Calculated properties

Within r²SCAN, Ba3Cu4Al2 in C2/m is found to have a reflectivity for light of wavelength 450 nm of 50 %, a reflectivity for light of wavelength 550 nm of 60 %, a reflectivity for light of wavelength 633 nm of 59 % and a reflectivity for light of wavelength 650 nm of 59 %. Within GGA-PBEsol, zircon-type ScVO4 (+3% (001) biaxial strain, out-of-plane dimension fixed) is found to have an energy relative to the unstrained structure of 19.77 meV/atom and an average in-plane stress (tensile positive) of 8.471 GPa. Within r2SCAN+U, MnAlIrO6 in P-31c is found to have an average vibrational frequency of the manganese atoms of 276 1/cm, an average vibrational frequency of the aluminum atoms of 395 1/cm, an average vibrational frequency of the iridium atoms of 205 1/cm and an average vibrational frequency of the oxygen atoms of 476 1/cm. Within r2SCAN+rVV10 shifted to the HSE06 gap, Cs2GdScS4 in P-3m1 is found to have a static refractive index n(0) of 2.26, an ε_∞ of 5.09, a n(589 nm) of 2.38, a double refraction at long wavelengths of 0.079, a birefringence Δn at 589 nm of 0.107 and an Abbe number (ν_d) of 12. Within r²SCAN, Zr4MnFe3 in P4/mmm is found to have an average interband contribution to Im(ε) in the 800–2500 nm range of 25. HfFe2P2 in I4/mmm was studied in r²SCAN, where its reflectivity for light of wavelength 450 nm equals 41 %, its reflectivity for light of wavelength 550 nm equals 43 %, its reflectivity for light of wavelength 633 nm equals 45 % and its reflectivity for light of wavelength 650 nm equals 46 %. Sr4BiI5 in C2/m was studied in r2SCAN+rVV10, where its DOS effective mass m_d* of the conduction band equals 0.66 m0, its effective DOS N_c (T = 300 K) equals 1.3e+19 cm^-3, its energy separation to the next conduction band equals 0.59 eV, its effective mass of holes equals 0.74 m0, its hole density-of-states effective mass equals 1.6 m0 and its effective density of states in the valence band at 300 K equals 4.9e+19 cm^-3. Ta_Ti in baddeleyite-type TiO2 was studied in HSE (remark: further charges may be stable), where its trap level E_t − E_v (0/+) equals 3.53 eV and its trap depth E_c − E_t (0/+) equals 0.30 eV. Within r2SCAN+SOC, ScZr3Cu4(110) surface in P4/mmm (6.8 Å thick film) is found to have a near-Fermi-level density of states (DOS, window half-width ≈ 0.2 eV) of 1.085 states/eV per atom. The (10-10) surface of Mg2Tl in P-62m (21.1 Å film) was studied in HSEsol, where its theoretical band gap equals 0.00 eV. YZnAsO in P4/nmm was studied in DD-RSH-CAM with spin-orbit coupling, where its theoretical excess of the smallest direct bandgap over the fundamental bandgap at the DD-RSH-CAM level equals 0.00 eV. Sc5Rh2Al4 in Pbam was studied in r²SCAN, where its scandium 3d occupation number per atom equals 1.8, its normalized first moment of the occupied Sc 3d projected density of states about E_F equals -1.90 eV, its rhodium 4d occupation number per atom equals 8.4, its normalized first moment of the occupied Rh 4d projected density of states about E_F equals -2.80 eV, its aluminum 3p occupation number per atom equals 2.4 and its normalized first moment of the occupied Al 3p projected density of states about E_F equals -2.38 eV. Sc6IrGa2 in Immm was studied in r²SCAN, where its formation energy from the elements equals -0.60 eV/atom. nadorite (PbSbO2Cl) was studied in r²SCAN, where its average atomic basin volume of lead from Bader analysis equals 21.6 Å³, its average atomic basin volume of antimony from Bader analysis equals 18.6 Å³, its average atomic basin volume of oxygen from Bader analysis equals 13.3 Å³ and its average atomic basin volume of chlorine from Bader analysis equals 28.0 Å³. Within r²SCAN, La2Pt3Ga6 in P-62m is found to have a spectral width of the hyperbolic regime of 0.00 eV and an average interband contribution to Im(ε) in the 800–2500 nm range of 50. Au4In in P21/c was studied in r²SCAN, where its In-site V_zz equals 26.7 ×10²¹ V/m², its In quadrupolar asymmetry parameter η_Q equals 0.09, its magnitude of e²qQ/h at the In site equals 499 MHz and its frequency of the uppermost In NQR line equals 83.1 MHz. WNiP in P-62m was studied in r²SCAN, where its bulk modulus equals 272 GPa. Mg14Ti7O12N9 in P-3m1 was studied in r²SCAN, where its lowest plasma energy ħω_p over all polarisations equals 0.00 eV, its intermediate-to-maximum principal plasma frequency ratio equals 1, its solar absorptance of a flat surface equals 62 %, its T_vis (daylight, 200 nm thick film) equals 8 %, its −ε′/ε″ (555 nm) equals 0.00 and its reflectance R at λ = 555 nm equals 11 %. Within r2SCAN+U, InWO4 in P21/c is found to have a K/G of 2.26, a longitudinal speed of sound of 6.33 km/s, a transverse sound velocity of 3.34 km/s, a v_m of 3.73 km/s, a Debye temperature (Θ_D) of 484 K and a κ_min of 1.4 W/m-K. ordered CaTe0.5Se0.5 in R-3m was studied in r2SCAN+rVV10, where its atomic volume equals 28.8 Å³/atom. Within r2SCAN+rVV10 shifted to the HSE06 gap, C10H18BF3NO3PS in P-1 is found to have a RI at 589 nm (vibration direction 23° from a) of 1.55, a refractive index at 589 nm in a direction 17° from the b axis of 1.72 and an index of refraction at 589 nm for light polarized 44° from the c-axis of 1.75. As measured, AgAlSe2 (I-42d) has a volume of 23.83 Å³/atom (diffraction). Within r²SCAN, AgAlSe2 in R-3m is found to have an atomic volume of 20.1 Å³/atom. Within r2SCAN with HSE06 band edges, V_N in zinc-blende AlN is found to have an unpaired electron number in the q = +3 state of 0.00, an unpaired electron number in the q = +2 state of 1, an unpaired electron number in the q = +1 state of 0.00 and an unpaired electron number in the q = 0 state of 1. C2H5O5P in P212121 was studied in r2SCAN+rVV10 shifted to the HSE06 gap, where its a-axis refractive index at 589 nm equals 1.52, its refractive index for 589 nm light polarised parallel to the b-axis equals 1.66 and its refractive index for 589 nm light polarised parallel to the c-axis equals 1.64.